Calculated properties

vanadium(III) oxyfluoride (VOF) (space group Pmn2₁) by r2SCAN+U -> formation energy -2.84 eV/atom
Lu₈NiGe₃O₂₀ (space group P1) by DFT-r2SCAN -> formation energy -2.99 eV/atom
LiEu₄B₃N₆ (space group Im-3m) by DFT-r2SCAN -> formation energy -1.28 eV/atom
ordered In₀.₅Al₀.₅P₀.₂₅Sb₀.₇₅ (space group R3m) by DFT-r2SCAN -> formation energy -0.25 eV/atom
PdNiSi₂ (space group Pmc2₁) by DFT-PBEsol -> formation energy -0.60 eV/atom
WSnS₂Se₂ (space group Cm), two-dimensional crystal, 1 layer by r2SCAN+SOC (remark: doubtful: it includes the strain energy of another functional's geometry) -> formation energy -0.26 eV/atom
Ba₂NbSnO₆ (space group P4/mmm) by DFT-r2SCAN -> formation energy -2.78 eV/atom
L12 Cu₃Al by DFT-PBEsol -> formation energy -0.19 eV/atom; vs experiment: Cu3Al (phase not stated): formation enthalpy -0.182 eV/atom (298 K)
Pb2CdSSe2 (space group I4mm) by MACE-MPA-0 (machine-learned potential) -> formation energy -0.52 eV/atom
Ta₂Cr₄C₃As₃ (space group C2/c) by DFT-r2SCAN -> formation energy -0.28 eV/atom
Y5PdSe4 (space group C2/m) by DFT-r2SCAN -> formation energy -1.80 eV/atom
BaHfSeS₂ (space group Pnma) by r2SCAN+rVV10 -> formation energy -2.07 eV/atom
D023 titanium trialuminide (space group I4/mmm) by DFT-r2SCAN -> formation energy -0.44 eV/atom; vs experiment: TiAl3 (γ, I4/mmm): formation enthalpy -142.3 kJ/mol, or -0.3687 eV/atom
ordered In₀.₈Al₀.₂As₀.₆Sb₀.₄ (space group Imm2) by DFT-HSE06 -> formation energy -0.31 eV/atom
Rb₂CuFeSe₄ (space group Fddd) by r2SCAN+rVV10 -> formation energy -0.75 eV/atom
MnFe₂Ni₉ (space group P4/mmm) by DFT-r2SCAN -> formation energy -0.16 eV/atom
Li₂CdSi (space group P6₃/mmc) by r2SCAN+rVV10 -> formation energy -0.23 eV/atom
PbHF₃ (space group P2₁/m) by DFT-r2SCAN -> formation energy -2.23 eV/atom
RaSrCu₃AmO₇ (space group Pmm2) by r2SCAN+U -> formation energy -1.97 eV/atom
CoTeMoO₆ (space group P2₁2₁2) by r2SCAN+rVV10 (remark: not the ground state) -> formation energy -1.60 eV/atom
MgTiN₂ (space group I4₁/amd) by DFT-r2SCAN -> formation energy -1.53 eV/atom
LiGd₂AsS₂ (space group Immm) by DFT-r2SCAN -> formation energy -1.92 eV/atom
zvyagintsevite (Pd₃Pb) by DFT-r2SCAN -> formation energy -0.32 eV/atom; vs experiment: formation enthalpy -118 kJ/mol (by direct synthesis calorimetry)
rutile cobaltous fluoride by DFT-PBEsol -> formation energy -1.62 eV/atom; vs experiment: formation enthalpy -666 kJ/mol, or -2.3 eV/atom (tetragonal)
Ti₂Mo₄In₃C₃ (space group C2/c) by DFT-r2SCAN -> formation energy -0.33 eV/atom
zircon-type yttrium vanadate by vdW-DF2 -> formation energy -3.40 eV/atom
ordered Cs₂NaYOF₅ (space group Immm) by r2SCAN+rVV10 -> formation energy -3.32 eV/atom
Mo₃Ir₅ (space group Amm2) by DFT-r2SCAN -> formation energy -0.35 eV/atom
Ca₁₆Ge₁₅SbO₄₈ (space group P-1) by r2SCANh -> formation energy -2.45 eV/atom
In₄SnSe₄ (space group Pa-3) by r2SCAN+rVV10 -> formation energy -0.60 eV/atom
SrTaIr2Al (space group I-4m2) by DFT-r2SCAN -> formation energy -0.67 eV/atom
LaPt2Zn2 (space group P4/mmm) by DFT-r2SCAN -> formation energy -0.89 eV/atom